* zincblende ZnS: WC volume 19.7 Å³/atom; vs lab value: volume 19.09 Å³/atom (diffraction)
* Al9Ni2Co4 (R3): BEEF-vdW volume 13.8 Å³/atom
* PtCo2Mn9 (P-3m1): PET-OMat-S (machine-learned potential) volume 11.9 Å³/atom
* AuTl2AsS4 (P21/m): r2SCAN+rVV10 volume 25.3 Å³/atom
* Bi2NiSc (P4/nmm), at 2 GPa: DFT-PBEsol volume 21.1 Å³/atom
* NiTiMoO6 (P2/c): r2SCAN+U volume 10.5 Å³/atom
* WPb3O6 (P21/c): r2SCAN+rVV10 volume 17.0 Å³/atom
* Sn3Se4 (Pbam): DFT-PBEsol volume 27.4 Å³/atom
* MgNi2Al (P4/mmm): DFT (r2SCAN) volume 12.7 Å³/atom
* LaAsO4 (I41/a): DFT (LDA) volume 12.9 Å³/atom
* Sn2Ir (Fm-3m): HSE06+D3 volume 20.5 Å³/atom; vs lab value: volume 21.22 Å³/atom (diffraction)
* SnIn2SbTe4 (P2/m): r2SCAN+rVV10 volume 30.8 Å³/atom